When Y3CuGeS7 (P63) is calculated with DFT (r2SCAN), the mean energy of the longitudinal polar phonons is 34 meV. When the (0001) surface of Sc5Sn3 (P63/mcm) (ending in half a plane of Sc over Sc3Sn3) is calculated with DFT (r2SCAN), the shift of the outer Sc atoms toward the vacuum, relative to the slab midplane is -0.13 Å. When MoSnRbF6 (Imma) is calculated with hybrid DFT (HSE06), the calculated band gap is 3.14 eV. When Mn2ZrF8·6H2O (C2/c) is calculated with hybrid DFT (HSE06), the max abs(m) in Mn atomic spheres is 4.26 μB. When VK3O4 (P213) is calculated with r²SCAN+U, the calculated minimum vertical gap between the valence and conduction bands is 4.52 eV. When AgLi4Ge (Cmcm) is calculated with DFT (r2SCAN), the unscreened Drude plasma frequency ħω_p is 4.40 eV, the minimum unscreened ħω_p over polarizations is 3.36 eV, the energy of the lowest-lying plasmon is 11.22 eV, the plasmonic quality factor −ε1/ε2 at 633 nm is 0.39, the solar energy absorption of an opaque layer is 42 % and the luminous transmittance T_lum for a 10 nm thin film is 33 %. We ran DFT (r2SCAN) on ZrHfSb (I4/mmm) and found that its unscreened Drude plasma frequency ħω_p is 4.01 eV, its minimum unscreened ħω_p over polarizations is 3.01 eV, its energy of the lowest-lying plasmon is 17.49 eV, its plasmonic quality factor −ε1/ε2 at 633 nm is 0.20, its solar energy absorption of an opaque layer is 45 % and its luminous transmittance T_lum for a 10 nm thin film is 32 %. We ran r²SCAN + spin-orbit coupling on holes in TlNa3O2 (Pnma) and found that its Seebeck coefficient (1e+18 cm⁻³ doping, 300 K) is 690 uV/K, its Seebeck coefficient (1e+19 cm⁻³ doping, 300 K) is 492 uV/K, its Seebeck coefficient (1e+20 cm⁻³ doping, 300 K) is 293 uV/K and its Seebeck coefficient (1e+21 cm⁻³ doping, 300 K) is 98 uV/K. When GaN/Al0.125Ga0.875N on Al0.3125Ga0.6875N(0001) is calculated with HSE06 + spin-orbit coupling (remark: this method failed a lab check: barrier for holes), the VBO (GaN relative to Al0.125Ga0.875N) is 0.108 eV. When Ca3OSe2 (C2/c) is calculated with r²SCAN shifted to the HSE06 gap, the direct absorption edge (α = 1 μm⁻¹) is 3.96 eV, the calculated offset of the absorption onset above the band gap is 0.13 eV, the direct absorption edge (α = 10 μm⁻¹) is 4.32 eV, the 589 nm absorption coefficient due to k-conserving transitions is 0.00 per μm and the theoretical maximum power conversion efficiency of a 0.5 μm thick solar cell from direct absorption is 0.1 %. When RbFr4Br4 (I4/m) is calculated with hybrid DFT (HSE06), the calculated band gap is 0.00 eV. When Au2Bi on ZnO(000-1) is calculated with DFT (r2SCAN), the interfacial energy is 0.79 J/m². When Pu2HgLiO8 (Cmmm) is calculated with DFT (r2SCAN), the saturation magnetic polarisation Js is 0.21 T. We ran r²SCAN+rVV10 on Co5NiTe12 (C2/m) and found that its 3d-projected electron count per Ni site in the occupied bands is 8.8, its band center ε_3d − EF of occupied Ni states is -2.56 eV, its 3d-projected electron count per Co site in the occupied bands is 8.0, its band center ε_3d − EF of occupied Co states is -1.63 eV, its 5s-projected electron count per Te site in the occupied bands is 1.9 and its band center ε_5s − EF of occupied Te states is -11.50 eV. When BiNd2 (I4/mmm) is calculated with r²SCAN+rVV10, the shear modulus of elasticity is 32.8 GPa, the Young modulus is 82.8 GPa, the Poisson coefficient is 0.26, the density ρ is 8.69 g cm⁻³, the inverse volume compressibility is 58.0 GPa and the universal elastic anisotropy (AU) is 0.39. When ScY3O6 (Cmc21) is calculated with r²SCAN shifted to the HSE06 gap, the direct absorption edge (α = 1 μm⁻¹) is 5.71 eV, the calculated offset of the absorption onset above the band gap is 0.32 eV, the direct absorption edge (α = 10 μm⁻¹) is 6.30 eV, the 589 nm absorption coefficient due to k-conserving transitions is 0.00 per μm and the theoretical maximum power conversion efficiency of a 0.5 μm thick solar cell from direct absorption is 0.0 %. We ran DFT (r2SCAN) on rhombohedral ErOF (at 300 K) and found that its 50% thermal conductivity accumulation frequency at 100 nm grain size is 94 cm⁻¹ and its 90% thermal conductivity accumulation frequency at 100 nm grain size is 244 cm⁻¹. We ran DFT (r2SCAN) on AuCu4Tb (F-43m) and found that its Tb-5d N(EF) per eV per Tb atom is 0.94, its Cu-3d N(EF) per eV per Cu atom is 0.17 and its Au-5d N(EF) per eV per Au atom is 0.039. We ran DFT (PBEsol) on a neutral In vacancy (next to 1 In and 3 S) in a sheet of In2TeS (36-atom cell) (remark: doubtful) and found that its electron work function is 5.66 eV. We ran DFT (PBEsol) on PdNi2AgSn2 (Cmmm) and found that its lowest Γ-point phonon frequency excluding acoustic modes (imaginary reported as negative) is 30.59 cm⁻¹. When PdZr2Sb3 (P-4m2) is calculated with hybrid DFT (HSE06), the density of states within about 0.4 eV of the Fermi energy is 0.407 states/eV per atom. When InAs0.1875P0.5Sb0.3125/GaSb on GaSb(001) is calculated with HSE06 + spin-orbit coupling, the CBO (GaSb relative to InAs0.1875P0.5Sb0.3125) is 0.541 eV, the VBO (InAs0.1875P0.5Sb0.3125 relative to GaSb) is -0.464 eV, the calculated bandgap of InAs0.1875P0.5Sb0.3125 is 0.512 eV and the calculated bandgap of GaSb is 0.589 eV. When Cd4S3Te (Cm) (-0.5% uniaxial strain along [100]) is calculated with DFT (PBEsol), the lowest Γ-point phonon frequency excluding acoustic modes (imaginary reported as negative) is 29.11 cm⁻¹. When CrCeBaN4 (P21/m) is calculated with DFT (r2SCAN), the hole mass 3° off [101] is 1.6 mₑ, the hole eff. mass (b direction) is 2.0 mₑ and the hole mass 11° off [10−1] is 23 mₑ. We ran DFT (r2SCAN) on CrPrGe3 (P63/mmc) and found that its Im ε_inter at ħω = 3 eV is 21 and its Im ε_inter at ħω = 5 eV is 11. When EuIn2As2 (P63/mmc) is calculated with r²SCAN+rVV10, the saturation magnetic polarisation Js is 0.60 T and the spin polarisation at the Fermi level is 85 %. When it is measured, the saturation moment per atom is 1.38 μB (single crystal, in a saturating field, 2 K, magnetization isotherm). When the (101) surface of RaAgPoF (P4/nmm) (8.4 Å film) is calculated with SCAN+rVV10, the valence band maximum below the vacuum level is 2.66 eV. We ran r²SCAN+rVV10 on AuRb4O (Cmcm) and found that its CIELAB lightness L* is 24, its CIELAB a* (+ red, − green) is 8, its CIELAB b* is -3 and its CIELAB chroma C* is 8. When AuBa2O2I (R-3m) is calculated with DFT (PBEsol), the total (electronic + ionic) dielectric constant is 9.1. We ran r²SCAN+rVV10 with HSE06 band edges on a vacant copper site in CdCu2GeTe2Se2 (C2) (in the growth that favours it most) and found that its defect formation energy at the valence band maximum (q = 0) is 0.43 eV and its defect formation energy at the valence band maximum (q = -1) is 0.47 eV. When CdZn3S3Se (R3m) is calculated with DFT (r2SCAN), the enthalpy of formation is -0.90 eV per atom. When D023 Al3Zr(001) surface (Al termination above Zr) is calculated with DFT (r2SCAN), the electron work function is 4.17 eV. In the lab, Al3Zr (phase not stated) shows a work function of 3.31 eV (1400 K, approximate).